Formula, Space group, Case, Theory, Remark, Result, observed
C12H9F3N2Si, P-1, -, r²SCAN+rVV10, -, energy above the convex hull 273 meV/atom; E_coh per atom 5.25 eV per atom; ρ_calc 1.65 g/cc, -
silver(I) cyanate, P2_1/m, -, r²SCAN+rVV10, -, elastic stiffness constant C44 11.3 GPa; elastic stiffness constant C55 7.1 GPa; elastic stiffness constant C66 5.9 GPa; elastic stiffness constant C15 -0.6 GPa; elastic stiffness constant C25 7.1 GPa; elastic stiffness constant C35 3.6 GPa, -
MgCrSnCl6, Cc, -, r²SCAN+U+rVV10, -, occupied Cl 3p band centre relative to the VBM -3.84 eV, -
Cu3NbSe2S2, Cmm2, -, r²SCAN, -, thermal expansion contribution to the band gap temperature coefficient at 300 K 0.03 meV/K; lattice expansion contribution to the zero-point renormalization of the band gap 4 meV; thermal expansion contribution to the band gap renormalization at 300 K (including zero-point expansion) 10 meV, -
Rb2Tl2CdBr6, C2/m, -, r²SCAN+rVV10, -, occupied Cd 4d band centre relative to the VBM -7.40 eV; Br 4p orbital occupancy per atom 5.6; occupied Br 4p band centre relative to the VBM -1.52 eV, -
anti-Ruddlesden-Popper Sr4Sb2O, I4/mmm, conduction electrons, r²SCAN+SOC, -, thermopower S with 1e+18 carriers/cm³ at 300 K -340 μV/K; thermopower S with 1e+19 carriers/cm³ at 300 K -158 μV/K; thermopower S with 1e+20 carriers/cm³ at 300 K -47 μV/K, -
Al5C3N, P6_3/mmc, -, r²SCAN, -, E_form -0.49 eV per atom, -
CoRh2Se4, C2/m, "(20-1)-oriented surface, terminated by Se over Rh, Se and Co", r²SCAN, -, work function φ 4.99 eV, -
AgBi2F12, P-1, -, r²SCAN+rVV10, -, volume per atom 14.2 A^3/atom, volume 15.20 Å³/atom (diffraction)
ScFe2Ga2C, P4/mmm, -, r²SCAN, -, Ga 4p orbital occupancy per atom 2.4; occupied Ga 4p band centre relative to E_F -3.61 eV; C 2p orbital occupancy per atom 3.4; occupied C 2p band centre relative to E_F -4.74 eV, -
Sc4NiAl, F-43m, -, r²SCAN, -, net magnetic moment μ 0.12 μB/atom, -
Li3Fe2(AsO4)3, P2_1/c, -, HSE06, -, size of the largest magnetic moment inside any iron atomic sphere 4.07 Bohr magnetons; size of the largest magnetic moment inside any oxygen atomic sphere 0.10 Bohr magnetons, -
K2TlTiBr6, P-1, -, r²SCAN+U+rVV10, -, saturation magnetisation μ_0M_s 0.034 T, -
a-Zn0.49In0.39Al0.12O1.255, -, -, r²SCAN+rVV10, a learned potential made the glass, density d 5.80 g/cc, -
Fr2NaIrF6, Fm-3m, -, r²SCAN, -, m_e* 2.00 m_0, -
TlBaI3, R-3, -, r²SCAN+rVV10, -, volume per atom 50.0 A^3/atom, -